Simulation summary

Formula  Symmetry  Method  Cell volume per atom [Å³ per atom]  observed
Pd2PtTe4  C2/m  r²SCAN  23.6  -
Cr$_2$SeS$_2$  Immm  r²SCAN  19.0  -
Mg$_2$BN$_2$Cl  C2/c  r²SCAN  14.9  Mg2BN2Cl (Pbca): volume = 14.26 Å³/atom (diffraction)
SnTl$_2$S$_3$  C2/m  revPBE  41.4  volume = 27.15 Å³/atom (diffraction)